r2SCAN+U and HSE06 predicts that TbCrO₄ [I4₁22] has a high-frequency dielectric constant of 4.07, an ionic dielectric constant of 8.86, an optical index n of 2.02, a refractive index anisotropy (Δn) of 0.217, a sub-bandgap reflectance of 0.114 and an electronic polarizability of 9.62 Å³ per formula unit.
r²SCAN predicts that Ta₅GaSn₂(211) [I4/mcm] has a work function of 4.0 eV.
r2SCAN+rVV10 predicts that Ag₂InGaTe₄ [I4̄] has a formation energy from the elements of -0.3 eV per atom.
r²SCAN predicts that ZrSn₂ [Fddd] has a superconducting critical temperature Tc at μ* = 0.10 of 0.00 K and a superconducting critical temperature Tc at μ* = 0.16 of 0.00 K.
r2SCAN+U predicts that Cu3VO4 [I-42m] has a crystal density of 5.40 g/cm³ and an E_compound − E_competing phases of 7 meV per atom.
r2SCAN+rVV10 gives BaMgCdAs2 [P3m1] a mh* (ab plane) of 0.35 m₀ and a hole effective mass along the c axis of 0.73 m₀.
r2SCAN+rVV10 gives NaLiPbCl4 [Imma] an electron effective mass along a of 0.48 m₀, a b-axis electron effective mass of 1.3 m₀ and an electron mass parallel to the c-axis of 2.3 m₀.
r2SCAN+rVV10 predicts that Ca₂SnS₄ [P2₁/m] has a cell volume per atom of 28 Å³ per atom.
HSE gives TlBeMnTe₃ [Cmcm] a computed bandgap energy of 0.0 eV.
HSEsol gives Sr₂NiUO₆ [P2₁/c] (remark: the magnetic order is undecided) a largest atom-resolved magnetic moment of 1.69 μB and a magnetisation μ0M of 0.00 T.
r²SCAN predicts that herzenbergite (SnS) (+3% biaxial strain in the (001) plane, other dimensions held) has a lowest optical phonon frequency at Γ (imaginary shown as negative) of 32.17 1/cm.
HSE gives PbYb₂S₄ [Pnma] a maximum absolute site-projected moment within Yb spheres of 0.79 μB.
optB88-vdW gives Zn₃In₂O₆ [R3m] (+3% biaxial strain in the (0001) plane, other dimensions held) a computed bandgap energy of 0.7 eV. In experiments on unstrained Zn3In2O6 (lamellar, wurtzite-type ZnO slabs interspersed with InO3 lamella, R-3m), the band gap is 2.6 eV.
r2SCAN+U gives the (001) surface of inverse trirutile Cr2WO6 [P42/mnm] (ending in CrO2 over WO2, from the bulk band edges) a CBM depth below vacuum of 2.9 eV.
HSE predicts that PdSeO₃ [P2₁/m] has a computed minimum vertical gap between the valence and conduction bands of 3.22 eV and a computed band gap including spin-orbit coupling of 2.79 eV. In experiments on PdSeO3 (P21/m), the optical gap is 2.71 eV (nanostructure, 2 layers, UV-vis absorption).
r²SCAN gives Mn2Pd3Pt [Cmmm] a maximum sphere-projected spin moment of 4.14 μB.
vdW-DF2 predicts that Fe₅Co₂(0001) [R3̄m] (11.3 Å film) has a magnetization M of 2.3 μ_B/atom.
r²SCAN gives tungsten dissolved at low concentration in HfMnSb₂ [P3̄m1] (remark: it replaces Mn) a ΔH_soln (at solute saturation) of 1.68 eV, a volume difference relative to the pure host of -2.3 Å³ per solute atom and a magnetic moment m of the solute of 1.2 μB.
LDA predicts that BaTlAs(112̄0) [P3m1] (9.2 Å film) has a surface IP of 3.7 eV.
r2SCAN+rVV10 gives Rb₂SnI₂Br₂ [I4/mmm] a mh* (ab plane) of 0.11 m₀.
r²SCAN gives Ti₂Ni [I4/mmm] (+2.4% biaxial strain in the (001) plane, other dimensions held) an electronic density of states near the Fermi level (within about 0.2 eV) of 0.733 states/eV per atom, a Fermi velocity averaged over the Fermi surface of 3.615 10⁵ m/s, a total energy per atom referenced to zero strain of 17.10 meV per atom and a mean in-plane stress (negative in compression) of 7.502 GPa.
r²SCAN gives La3Ga11 [Immm] an unscreened free-electron (Drude) plasma energy of 4.18 eV, a minimum unscreened plasma energy over polarizations of 4.07 eV, a lowest-energy plasmon of 13.51 eV, a negative of the ratio of the real to the imaginary part of the permittivity at 633 nm of 0.29, a solar absorptivity of the opaque material of 32 % and a fraction of daylight transmitted by a 10-nm-thick film of 16 %.
r2SCAN+rVV10 gives C₁₈H₁₆N₂O₂S₂ [P1̄] a computed bandgap energy of 3.0 eV.
r²SCAN predicts that Fe₂Al(011̄1) [P3̄m1] (Fe termination above Al) has a specific surface energy of 2.1 J/m².